crystal & space group & system & functional & result & experimental value \\
\hline
potassium rubidium palladium hydride KRb3Pd2H4 & Amm2 & -0.8% uniaxial strain along [010] & MACE-MPA-0 (machine-learned potential) & wavenumber of the lowest-lying optical phonon at the Brillouin zone centre (negative if imaginary) 42.99 cm-1 & - \\
MoGaO$_{4}$F & P4/nmm, #129 & at 12 GPa & PBEsol & wavenumber of the lowest-lying optical phonon at the Brillouin zone centre (negative if imaginary) -153.0 cm-1 & - \\
α-Ga$_{2}$O$_{3}$ & R$\bar{3}$c, #167 & +2% biaxial strain in the (10-10) plane & PBEsol & wavenumber of the lowest-lying optical phonon at the Brillouin zone centre (negative if imaginary) 140.2 cm-1; mean phonon thermal conductivity κ$_{ph}$ at a temperature of 300 K 10.44 W/(m·K); κ$_{L}$ perpendicular to c at room temperature 9.820 W/(m·K); phonon thermal conductivity along the c-axis at room temperature 11.67 W/(m·K); mean κ$_{lat}$ of the monoisotopic crystal at room temperature 10.50 W/(m·K) & unstrained Ga2O3 (β, C2/m): thermal conductivity 21 W/(m K) \\
Sn$_{5}$Si$_{2}$C & P3m1, #156 & at 4 GPa & r2SCAN & wavenumber of the lowest-lying optical phonon at the Brillouin zone centre (negative if imaginary) 30.57 cm-1 & - \\
intermetallic Pd$_{2}$In$_{3}$ & P$\bar{3}$m1, #164 & -2.4% uniaxial strain along [0001] & PBEsol & wavenumber of the lowest-lying optical phonon at the Brillouin zone centre (negative if imaginary) 89.87 cm-1 & - \\
intermetallic Zr$_{5}$Al & Cmmm, #65 & - & HSE06 & wavenumber of the lowest-lying optical phonon at the Brillouin zone centre (negative if imaginary) 105.5 cm-1 & - \\
LuScNb$_{2}$O$_{8}$ (lutetium scandium niobium oxide) & I$\bar{4}$m2, #119 & - & MACE-MPA-0 (machine-learned potential) & wavenumber of the lowest-lying optical phonon at the Brillouin zone centre (negative if imaginary) -79.33 cm-1 & - \\
intermetallic RuGa$_{2}$ & Fddd, #70 & -1% biaxial strain in the (100) plane & r2SCAN & wavenumber of the lowest-lying optical phonon at the Brillouin zone centre (negative if imaginary) 74.16 cm-1; mean phonon thermal conductivity κ$_{ph}$ at a temperature of 300 K 8.697 W/(m·K); mean κ$_{lat}$ of the monoisotopic crystal at room temperature 8.959 W/(m·K) & unstrained RuGa2 (Fddd): thermal conductivity 7 W/(m K) (polycrystal, 95% dense, 295 K, laser flash) \\